Computed values

Calculations on InAl3P3N (Pmm2) with rev-vdW-DF2 yield a computed smallest direct gap of 0.886 eV. With PBEsol0, we obtain for Na2TlNbO4 (I-42m) ((001) biaxial strain, ε = -1%) a computed smallest direct gap of 5.365 eV. With HSE06 hybrid DFT, we obtain for Rb4HClBr2 (P2/m) a computed smallest direct gap of 4.685 eV, a shear modulus (Hill average) of 7.01 GPa, a Young's modulus (Hill average) of 17.73 GPa, a Poisson's ratio (Hill average) of 0.265, a longitudinal speed of sound in a polycrystal of 2.721 km/s and a transverse speed of sound in a polycrystal of 1.538 km/s. Experiment gives unstrained ZnTe (F-43m) a band gap of 2.26 eV (298 K). With HSEsol, we obtain for ZnTe (P6_422) (uniaxially strained by -2.4% along [1-100]) a computed smallest direct gap of 1.406 eV. With HSE06 hybrid DFT, we obtain for Li2CdGeSe2Te2 (Fmm2) a computed smallest direct gap of 1.432 eV. With HSE06 hybrid DFT, we obtain for ordered SrZr0.5Ti0.5N2 (P4mm) a computed smallest direct gap of 2.039 eV and a hole mass (harmonic mean over directions) of 0.576 m_e. With PBE0, we obtain for InAl2NP2 (P3m1) a computed smallest direct gap of 1.524 eV. Calculations on Sr4BaS5 (I4/m) with DFT-LDA yield a computed smallest direct gap of 2.332 eV. With HSE12s+SOC, we obtain for Pb4SnS3Se2 (Imm2) (-3% biaxial strain in the (100) plane, other dimensions held) a computed smallest direct gap of 0.199 eV, an energy relative to the unstrained cell of 13.06 meV/atom and a mean in-plane stress, positive in tension of -3.343 GPa. Calculations on Cd3ZnSe4 (C2/m) with HSE06 hybrid DFT yield a computed smallest direct gap of 0.976 eV. Experiment gives SiC (F-43m) a smallest direct gap of 6.0 eV (3C, 298 K). With DFT (PBEsol), we obtain for 3C-SiC (F-43m) a computed smallest direct gap of 4.443 eV. With HSE06 hybrid DFT, we obtain for K2TlPO4 (Imm2) (+1.5% (001) biaxial strain, out-of-plane dimension fixed) a computed smallest direct gap of 5.039 eV, a hole mass (harmonic mean over directions) of 1.248 m_e, an energy relative to the unstrained cell of 1.401 meV/atom and a mean in-plane stress, positive in tension of 1.125 GPa. Calculations on Ba2CdO3 (I4/mmm) with HSE06 hybrid DFT yield a computed smallest direct gap of 3.449 eV and a hole mass (harmonic mean over directions) of 1.037 m_e. With r2SCAN0, we obtain for BaLaZnNbO6 (P1) a computed smallest direct gap of 5.949 eV. Calculations on CF2OS (P21/c) with HSE06+D3 yield a computed smallest direct gap of 5.026 eV. When unstrained TiS3 (P21/m) is measured, the band gap is 0.9 eV (77 K, photocurrent spectroscopy). Calculations on TiS3 (Cmcm) ((010) biaxial strain, ε = -1.5%) with HSE06+D3(BJ) yield a computed smallest direct gap of 0.862 eV, an energy relative to the unstrained cell of 5.489 meV/atom and a mean in-plane stress, positive in tension of -3.010 GPa.